Simulation summary

| Compound | Symmetry | Case | Functional | Volume per atom [Å3/atom] | measured |
|---|---|---|---|---|---|
| KRuInH6 | P312 | - | DFT (r2SCAN) | 12.9 | - |
| Ti2Te | Cmcm, #63 | - | PET-OMat-S (machine-learned potential) | 18.4 | - |
| GaTe (gallium(II) telluride) | C2/m, #12 | - | r²SCAN+rVV10 | 32.1 | - |
| CsMnBr3 (cesium manganese tribromide) | P63/mmc, #194 | - | r²SCAN0 | 33.4 | volume 32.76 Å³/atom (diffraction) |
| Sc2IrAg | P4/mmm, #123 | - | hybrid DFT (HSE06) | 18.0 | - |
| KTa3S6 | P-62m | - | DFT (r2SCAN) | 23.9 | - |
| LaCoAl4 | Cmcm, #63 | - | SG4 | 18.0 | LaCoAl4 (Pmma): volume 18.40 Å³/atom (diffraction) |
| CoPt2Ni8 | C2/m, #12 | -1% biaxial strain in the (010) plane | DFT-PBEsol | 11.3 | - |